U4Co4AlGe (P-4) was studied in r²SCAN, where its atomic volume equals 17 Å³/atom.

Within HSE, NiZr4N5 (I4/m, #87) is found to have an atomic volume of 12 Å³/atom.

ScCdAg2 (P4mm, #99) was studied in r²SCAN, where its atomic volume equals 19 Å³/atom.

Within AM05, LiBaAs (P-6m2, #187) is found to have an atomic volume of 27 Å³/atom.

Within r²SCAN, Ti5SbP2 (I4/mcm) is found to have an atomic volume of 16 Å³/atom.

Within r²SCAN+rVV10, Ba8Bi5At (I-4, #82) is found to have an atomic volume of 43 Å³/atom.

Sc6Pt2Ga (Immm, #71) was studied in r²SCAN, where its atomic volume equals 21 Å³/atom.

Ag5Zn2Ga4 (C2/m, #12) was studied in r²SCAN, where its atomic volume equals 17 Å³/atom.

Within GGA-PBEsol, Ra2ErMoO6 (Fm-3m, #225) is found to have an atomic volume of 15 Å³/atom.

When unstrained BiVO4 (Pbcn) is measured, the volume is 13.44 Å³/atom (diffraction). tetragonal scheelite BiVO4 (I41/a) (+3% biaxial strain in the (110) plane) was studied in optB88-vdW, where its atomic volume equals 14 Å³/atom.

Sr2MgAs2 (Cmc21, #36) was studied in GGA-PBEsol, where its atomic volume equals 28 Å³/atom.

Within GGA-PBEsol, Cd3Be2Se5 (Imm2, #44) is found to have an atomic volume of 23 Å³/atom.

orthorhombic magnesium germanium nitride (Pna21, #33) was studied in r²SCAN+rVV10, where its atomic volume equals 12 Å³/atom.

Cs2NaScH6 (Fm-3m, #225) was studied in r²SCAN, where its atomic volume equals 18 Å³/atom.

Within PET-MAD-S 1.6 (machine-learned potential), Fr6H2BrCl3 (Cm) (+3% biaxial strain in the (100) plane) is found to have an atomic volume of 42 Å³/atom.

Within r²SCAN, Nb5Mo (Cmmm, #65) is found to have an atomic volume of 18 Å³/atom.

ordered InSb0.2As0.8 (I-4, #82) was studied in HSE, where its atomic volume equals 30 Å³/atom.

Pt2InTe3 (P-3m1, #164) was studied in r²SCAN+rVV10, where its atomic volume equals 25 Å³/atom.

Within r²SCAN, Rb2NaInI4 (P2/m, #10) is found to have an atomic volume of 44 Å³/atom.

Within r²SCAN+rVV10, Cs2Cd2SnTe4 (C2/m) is found to have an atomic volume of 38 Å³/atom.

Within r²SCAN, Ca13Al14 (C2/m, #12) is found to have an atomic volume of 26 Å³/atom.

Within DFT-LDA, ordered Si0.25Ge0.75O2 (P-4, #81) is found to have an atomic volume of 14 Å³/atom.

In5Bi3 (I4/mcm, #140) was studied in r²SCAN+rVV10, where its atomic volume equals 28 Å³/atom.

In experiments on NaO (P-62m), the volume is 12.48 Å³/atom (diffraction). disodium peroxide (NaO) (P63/mmc, #194) was studied in HSE, where its atomic volume equals 12 Å³/atom.

Within r²SCAN, FeNi14Pd (Amm2, #38) is found to have an atomic volume of 11 Å³/atom.

ordered Ge0.2Sn0.8S0.4Te0.6 (I4/mmm, #139) was studied in r²SCAN, where its atomic volume equals 28 Å³/atom.

Y2ScSn2 (P4/mbm, #127) was studied in r²SCAN, where its atomic volume equals 27 Å³/atom.

La2Pt3Ga4Al (P-4m2, #115) was studied in r²SCAN, where its atomic volume equals 20 Å³/atom.

Within r²SCAN, Ba2CaO2Cl2 (I4/mmm, #139) is found to have an atomic volume of 23 Å³/atom.

Within r²SCAN, HgScAu2Si2 (P-6m2) is found to have an atomic volume of 18 Å³/atom.

Measurements on C10H6Se2 (P-1) at ambient pressure find a volume of 12.25 Å³/atom (298 K, diffraction). Within r²SCAN+D3(BJ)-ATM, C10H6Se2 (P-1, #2) (external pressure of 0.5 GPa) is found to have an atomic volume of 11 Å³/atom.

Within SevenNet-0 (machine-learned potential), In3Al2SbTe6 (C2/m, #12) is found to have an atomic volume of 31 Å³/atom.